Simulation summary

Task: estimate the HSE06 result for Cs$_4$KLiFe$_2$F$_{12}$ (R$\bar{3}$m).
Answer: computed least direct gap 5.37 eV

Q: What does HSE06 give for Sc$_2$O$_2$Te (P6$_3$/mmc)?
A: The computed least direct gap is 1.04 eV.

Task: estimate the HSE06 result for CeNi(PO$_4$)$_2$ (P$\bar{3}$m1).
Answer: computed least direct gap 2.28 eV

Q: What does HSE06 give for Ba$_8$As$_4$OF$_2$ (I4/mmm)?
A: The computed least direct gap is 1.21 eV and the computed band gap with spin-orbit coupling is 1.13 eV.

Q: What does r2SCAN+rVV10 give for Na3As-type trisodium antimonide?
A: The computed least direct gap is 0.98 eV and the computed band gap with spin-orbit coupling is 0.81 eV.
When it is measured, the band gap is 1.1 eV (hexagonal, Na3As type, n-type) and the band gap is 1.1 eV (α).

Q: What does DD-RSH-CAM with spin-orbit coupling give for Sr3Cu2Sc2O5S2 (I4/mmm) (on the r2SCAN structure)?
A: The computed least direct gap is 4.05 eV.
In the lab, it shows a band gap of 3.3 eV (polycrystal, 295 K, diffuse reflectance).

Task: estimate the HSE06 result for C$_{13}$H$_8$ClNO$_3$ (P$\bar{1}$).
Answer: computed least direct gap 2.87 eV and computed band gap with spin-orbit coupling 2.87 eV

Q: What does r2SCAN+rVV10 give for BaSb2F12 (P-1)?
A: The computed least direct gap is 5.88 eV and the computed band gap with spin-orbit coupling is 5.88 eV.

Task: estimate the r2SCAN0 result for CaLu$_2$O$_4$ (Pnma).
Answer: computed least direct gap 6.48 eV, density 8.24 g/cm³ and energy above competing phases 36 meV/atom
Experiment gives CaLu2O4 (Pnma) a density of 8.09 g/cm³ (CaFe2O4 type, single crystal, X-ray diffraction).

Q: What does HSE06 give for Na$_3$Si$_3$N$_5$ (Cm)?
A: The computed least direct gap is 4.06 eV, the density is 2.94 g/cm³ and the energy above competing phases is 71 meV/atom.

Q: What does HSE06 give for Ca$_3$Ga$_2$Si$_3$O$_{12}$ garnet?
A: The computed least direct gap is 6.51 eV.

Task: estimate the HSE06 result for Na$_4$ZnO$_3$ (Cc).
Answer: computed least direct gap 2.79 eV and computed band gap with spin-orbit coupling 2.79 eV

Q: What does HSE06 give for LiLa$_2$RuO$_6$ (P2$_1$/c)?
A: The computed least direct gap is 2.64 eV and the computed band gap with spin-orbit coupling is 2.57 eV.

Task: estimate the HSE06 result for UHSe2 (R3m).
Answer: computed least direct gap 1.89 eV

Task: estimate the HSE06 result for Rb2NaI3 (Immm).
Answer: computed least direct gap 4.63 eV, computed band gap with spin-orbit coupling 4.31 eV and computed least direct gap with spin-orbit coupling 4.31 eV

Task: estimate the GW (G0W0 from r2SCAN) result for LiZnBO$_3$ (P$\bar{1}$).
Answer: computed least direct gap 6.81 eV, quasiparticle weight at valence top 0.80, quasiparticle weight at conduction bottom 0.85, computed band gap with spin-orbit coupling 6.72 eV and computed least direct gap with spin-orbit coupling 6.81 eV